Simulation summary

When ZnAlAsS (Pca21, no. 29) is calculated with r²SCANh, of the electrons alone, at long wavelengths, the birefringence is 0.073 and the refractive index is 2.548.
We ran r²SCAN, of the electrons alone, at long wavelengths on PbIn2S4 (Pnma) and found that its birefringence is 0.016 and its refractive index is 3.024.
We ran r²SCANh, of the electrons alone, at long wavelengths on SrMg3SnN4 (Cm, no. 8) and found that its birefringence is 0.017 and its refractive index is 2.306.
When AgMnVO4 (Pnma) is calculated with HSE06, on the structure from r²SCAN+U, of the electrons alone, at long wavelengths, the birefringence is 0.036 and the refractive index is 2.143.
We ran HSE06+D3, of the electrons alone, at long wavelengths on Sb4O2TeSeS2 (Cm, no. 8) and found that its birefringence is 0.680 and its refractive index is 3.299.
When HZO (HfZrO4) (Cmmm, no. 65) is calculated with PBE0, of the electrons alone, at long wavelengths, the birefringence is 0.124 and the refractive index is 2.047.
When Bi4Ge3O12 (I-43d) is measured, the refractive index is 2.109 (at 589 nm, sodium D line). When BGO (Bi4Ge3O12) (I-43d, no. 220) is calculated with r²SCANh, of the electrons alone, at long wavelengths, the birefringence is 0.000 and the refractive index is 1.999.
We ran r²SCANh, of the electrons alone, at long wavelengths on lithium azide (LiN3) (C2/m, no. 12) and found that its birefringence is 0.525 and its refractive index is 1.653.
As measured, Al4C3 (R-3m) has a refractive index of 2.7 (hexagonal, at 589 nm). We ran HSE06, of the electrons alone, at long wavelengths on rhombohedral Al4C3 (R-3m) and found that its birefringence is 0.186 and its refractive index is 2.652.
We ran HSE06, on the structure from r²SCAN+U, of the electrons alone, at long wavelengths on LiGdO2 (Pnma) and found that its birefringence is 0.112 and its refractive index is 1.875.
We ran HSE06, of the electrons alone, at long wavelengths on HgAl2Ge2O6 (P-31m, no. 162) and found that its birefringence is 0.404 and its refractive index is 1.828.
When ErAgW2O8 (C2/m, no. 12) is calculated with HSE06, of the electrons alone, at long wavelengths, the birefringence is 0.094 and the refractive index is 2.036.